Task: estimate the DFT (r2SCAN) result for cubic Li2S.
Answer: volume 15 Å³ per atom
In the lab, Li2S (Fm-3m) shows a volume of 15.62 Å³/atom (diffraction).

Task: estimate the PET-OMat-S (machine-learned potential) result for Al2CuRu (P4/mmm).
Answer: lowest optical phonon at the zone centre (negative if imaginary) 141.0 cm⁻¹

Q: What does PET-OMat-S (machine-learned potential) give for the W2TaN3 (10-10) surface (P-62m) (8.6 Å thick film)?
A: The surface energy is 1.8 J/m².

Q: What does DFT (r2SCAN) give for SrRb6S4 (P63mc)?
A: The volume is 37 Å³ per atom.